At the r²SCAN level, an aluminum substitutional on silicon (AlSi) in Ba₃Ga₄Si₂ (C2/m) (substitution level 1/6) shows a cell parameter a of 12.72 Å, a b of 4.334 Å, a c of 9.094 Å, a mean dopant-site bond length (CN = 3) of 2.528 Å and a relative variation of the volume per atom of 1.375 %.

According to r²SCAN, W₂Ru₆SiGe₃ (I4mm) has a cell parameter a of 4.126 Å, a c of 19.38 Å, a crystal density of 12.28 g/cm3 and an average nearest-neighbour interatomic distance of 2.570 Å.

According to r²SCAN, TiMoAl₂ (Imm2) has a cell parameter a of 3.507 Å, a b of 4.187 Å, a c of 8.447 Å, a crystal density of 5.296 g/cm3 and an average nearest-neighbour interatomic distance of 2.710 Å.

When SmBiW2O9 (Pnma) is measured, a = 32.38, b = 5.664, c = 3.996 Å (293 K, diffraction, on the paper's own axes). At the PBEsol level, SmBiW₂O₉ (Pnma) shows a cell parameter a of 32.515 Å, a b of 5.663 Å and a c of 3.957 Å.

According to r²SCAN, Ba₂CoGa (R3m) has a cell parameter a of 4.290 Å, a c of 26.80 Å, a crystal density of 4.704 g/cm3 and an average nearest-neighbour interatomic distance of 2.894 Å.

According to HSE06, BeZn₂Te₃ (P3m1) (pressure: 2 GPa) has a cell parameter a of 4.172 Å, a c of 10.27 Å, a crystal density of 5.603 g/cm3, an average nearest-neighbour interatomic distance of 2.518 Å, a shortest Te–neighbor distance in the first coordination shell of 2.409 Å and a distance from tellurium to the furthest atom in its first coordination sphere of 2.620 Å.

At the r²SCAN level, TiSi2C3 (P63mc) (+3% uniaxial strain along [0001]) shows a cell parameter a of 3.131 Å, a c of 16.22 Å, a crystal density of 3.377 g/cm3, an average nearest-neighbour interatomic distance of 1.927 Å, a shortest C–neighbor distance in the first coordination shell of 1.907 Å and a distance from carbon to the furthest atom in its first coordination sphere of 2.144 Å.

Experimentally, Pd3Sn (Pm-3m) has a = 3.967 Å (diffraction). At the BLYP level, L12 Pd₃Sn shows a cell parameter a of 4.129 Å.

In experiments on unstrained SiC (15R, R3m), a = 3.07 Å (298 K) and the density is 3.21 g/cm³. At the r²SCAN level, 15R-SiC (R3m) (+1.6% uniaxial strain along [1-100]) shows a cell parameter a of 3.112 Å, a c of 37.72 Å, a crystal density of 3.187 g/cm3, an average nearest-neighbour interatomic distance of 1.889 Å, a shortest C–neighbor distance in the first coordination shell of 1.889 Å and a distance from carbon to the furthest atom in its first coordination sphere of 1.904 Å.

At the PBEsol level, Ti₅Te (Cmmm) (pressure: 4 GPa) (remark: doubtful) shows a cell parameter a of 3.981 Å, a b of 12.87 Å, a c of 3.881 Å, a shortest Ti–neighbor distance in the first coordination shell of 2.780 Å and a distance from titanium to the furthest atom in its first coordination sphere of 2.973 Å.

Measurements on CaBr2 (Pnnm) find a = 6.584, b = 6.871, c = 4.342 Å (diffraction, on the paper's own axes). According to optB86b-vdW, orthorhombic CaBr₂ has a cell parameter a of 6.500 Å, a b of 6.900 Å and a c of 4.293 Å.

According to r²SCAN, RuNi2Cu2 (R-3m) has a cell parameter a of 2.562 Å, a c of 30.61 Å, a crystal density of 9.893 g/cm3, an average nearest-neighbour interatomic distance of 2.507 Å and a smallest interatomic separation of 2.499 Å.

At the r²SCAN level, Ti2Pt2NiCuAl2 (P-4m2) shows a cell parameter a of 4.304 Å, a c of 6.089 Å, a crystal density of 9.747 g/cm3 and an average nearest-neighbour interatomic distance of 2.627 Å.

At the r²SCAN level, an yttrium substitutional on niobium (YNb) (7-fold site) in Nb₅Se₄ (I4/m) (substitution level 1/15) shows a cell parameter a of 9.993 Å, a c of 3.507 Å, a mean dopant-site bond length (CN = 7) of 2.820 Å and a relative variation of the volume per atom of 2.719 %.

At the LAK level, TlInP₂Se₆ (P-1) shows a cell parameter a of 6.635 Å, a b of 7.918 Å, a c of 12.440 Å, a unit-cell parameter α of 100.79 degrees, a β of 93.77 degrees and a unit-cell parameter γ of 112.58 degrees.

When Ta5Si3 (I4/mcm) is measured, a = 6.516, c = 11.873 Å (α, Cr5B3 type). At the revPBE level, α-Ta₅Si₃ (I4/mcm) shows a cell parameter a of 6.580 Å and a c of 11.973 Å.